First-principles data

Crystal, Symmetry, System, experiment, Method, Computed bandgap energy [eV]
gallium germanide (Ga5Ge), "Cmmm, orthorhombic", -, -, DFT (r2SCAN), 0.0
lanthanum palladium nickel antimonide (La2PdNiSb2), "P-6m2, hexagonal", "(11-20) surface, 6.7 Å film", -, hybrid DFT (HSE06), 0.4
TeOF2, Pca21, -, -, DFT (LDA), 3.0
tetragonal Cr2FeO4, -, -, "Cr2FeO4 (Fddd): band gap = 2.5 eV (single crystal, 10 K, optical conductivity onset from reflectivity)", GW (G0W0 from r2SCAN), 1.6
intermetallic CaIrGaSn, "Amm2, orthorhombic", -, -, DFT (r2SCAN), 0.0
AlIn2AsSe3, "Cm, monoclinic", -, -, hybrid DFT (HSE06), 1.1
copper aluminum chromium sulfide (CuAl2Cr3S8), "R3m, rhombohedral", -, -, hybrid DFT (HSE06), 2.1
sodium calcium uranium sulfide (Na2CaUS4), "I-4m2, tetragonal", -, -, hybrid DFT (HSE06), 2.5
ordered Zr0.5Ti0.5Zn, "P4/mmm, tetragonal", -, -, DFT (r2SCAN), 0.0
barium strontium calcium fluoride (BaSr2Ca2F10), "I4/mmm, tetragonal", -, -, hybrid DFT (HSE06), 8.6
Sr3Ba3SSe3Te2, "Cm, monoclinic", -, -, DSH, 3.1
indium telluride (In3Te4), "R-3m, rhombohedral", -1.6% uniaxial strain along [1-100], -, HSE06+D3(BJ), 0.0
zinc indium selenide (Zn3In2Se6), "R3, rhombohedral", +0.75% uniaxial strain along [11-20], -, HSE12, 2.2
CoSbS, "Pca21, orthorhombic", -, "CoSbS (Pbca): band gap = 0.69 eV (thermal gap from high-temperature resistivity, Arrhenius fit of resistivity)", DFT (r2SCAN), 0.7
TlLi2AsS4, "I-42m, tetragonal", "+1.5% biaxial strain in the (100) plane, other dimensions held", -, DD-r2SCANH, 2.9
zinc-blende BSb, -, -, -, HSE06+D3, 1.2
intermetallic NiPt6Au, "P4/mmm, tetragonal", -, -, DFT (r2SCAN), 0.0
intermetallic RuPdGa2, "Fm-3m, cubic", -, -, hybrid DFT (HSE06), 0.0
barium aluminum arsenide (Ba2Al2As3), "C2/m, monoclinic", -, -, hybrid DFT (HSE06), 0.0
BiTeCl, "P63mc, hexagonal", on the r2SCAN+rVV10 structure, "band gap = 0.7 eV (polar hexagonal layered, optical spectroscopy)", mBJ, 1.8
C11H7N5, "Cc, monoclinic", -, -, r2SCAN+rVV10, 3.0
intermetallic FeCo2Pt, "I4/mmm, tetragonal", -, -, hybrid DFT (HSE06), 0.0
MgZr3Ti2, P4/mmm, -, -, r2SCAN+SOC, 0.0
ZrCo2Ge4O12, "P4/nbm, tetragonal", -, -, hybrid DFT (HSE06), 4.1
Sr4Mn3O10, I4/mmm, -, -, hybrid DFT (HSE06), 1.9
sodium rhodium selenide (NaRhSe2), "R-3m, rhombohedral", -, -, evGW0@r2SCAN, 1.3
Y3Sc2Al3O12, Ia-3d, on the r2SCAN structure, "band gap = 6.0 eV (garnet, 298 K)", r2SCANh, 5.9
PuOBr, "P4/nmm, tetragonal", -, -, hybrid DFT (HSE06), 2.9
YMgRh4Ga2, P4/mmm, -, -, DFT (r2SCAN), 0.0
intermetallic La2IrGa3, "Fmmm, orthorhombic", -, -, DFT (r2SCAN), 0.0
strontium copper arsenide (SrCu6As4), "I4/mmm, tetragonal", -, -, DFT (r2SCAN), 0.0
intermetallic MgPtAu2, "P4/mmm, tetragonal", -, -, DFT (r2SCAN), 0.0